DFT results

1. TaRhRu2 (P4/mmm): r2SCAN meta-GGA V/N 14 Å³ per atom
2. RbLiHfF₆ (Pnma, orthorhombic): HSE06, on the structure from r2SCAN, of the electrons alone, at long wavelengths refractive index from the HSE06 hybrid functional 1.406, birefringence Δn calculated with HSE06 0.001
3. RbAu₃ (P-62m, hexagonal): r2SCAN meta-GGA V/N 30 Å³ per atom
4. CaBeC (Pnma, orthorhombic): r2SCAN, of the electrons alone, at long wavelengths linear birefringence 0.988, index of refraction (n) 3.119
5. TiSiC2 (P-4m2): PET-MAD-S 1.6 (machine-learned potential) C44 86.13 GPa, Poisson's ratio (Voigt–Reuss–Hill average) 0.313, polycrystalline P-wave velocity 9.141 km/s, speed of sound (shear waves, polycrystal) 4.769 km/s, Debye temperature Θ_D from the average sound velocity 700.2 K
6. LuNbN₂ (P6₃/mmc, hexagonal): r2SCAN+rVV10 with independent particles and HSE06's gap, where absorption reaches 1 per μm (remark: by direct transitions alone, 0.08 eV above the indirect gap) absorption onset (α = 1 μm⁻¹) 0.74 eV
7. barium manganese niobate (P-3m1, trigonal): r2SCAN+U mass per unit volume 6.27 g/cm3, formation energy ΔE_cp relative to the most competing phases -59 meV/atom; vs observed: density 6.337 g/cm³ (perovskite, theoretical density from lattice constants)
8. Ca₄Cu₂Mn₉O₂₄ (Cm, monoclinic): r2SCAN meta-GGA V/N 11 Å³ per atom
9. KBiAs (C2/m, monoclinic): r2SCAN+rVV10 elastic shear modulus 7 GPa, Young's modulus 20 GPa
10. NaCl-type tin selenide: GGA-PBEsol (remark: without LO-TO splitting) highest optical phonon frequency at Γ 35 cm^-1
11. RbAu₂As (I4₁/amd, tetragonal): r2SCAN+rVV10 formation energy -0.3 eV atom⁻¹
12. Li₂CaTiO₄ (I-42m, tetragonal): GGA-PBE mass per unit volume 2.97 g/cm3, formation energy ΔE_cp relative to the most competing phases 2 meV/atom, energy of cohesion 5.58 eV atom⁻¹
13. RbKSe (F-43m): derived from G0W0 with the Bethe-Salpeter equation (from r2SCAN) computed absolute deviation of the optical gap from 3.1 eV 0.20 eV
14. BaCa₂Br₆ (C2/c, monoclinic): r2SCAN+rVV10 mass per unit volume 3.80 g/cm3, energy of cohesion 4.08 eV atom⁻¹
15. half-Heusler MgCuSb: r2SCAN meta-GGA α_sol (flat surface) 57 %, −ε′/ε″ (800 nm) 0.00, reflectance (800 nm) 41 %, daylight transmittance at a film thickness of 10 nm 24 %, polarised reflectance contrast ΔR at 800 nm 0 points, principal plasma energy ratio ħω_p,mid/ħω_p,max 1
16. TiHfCN (P3m1, trigonal): r2SCAN meta-GGA (ρλ)_avg over directions 13.15 10⁻¹⁶ Ω m², resistivity–mean free path product in the basal plane 20.38 10⁻¹⁶ Ω m², product of resistivity and electron mean free path along the c direction 7.694 10⁻¹⁶ Ω m², Poisson's ratio (Voigt–Reuss–Hill average) 0.253, polycrystalline P-wave velocity 6.900 km/s, speed of sound (shear waves, polycrystal) 3.966 km/s; vs observed: TiHfCN (alloy, Fm-3m): Poisson's ratio 0.21 (sound velocity)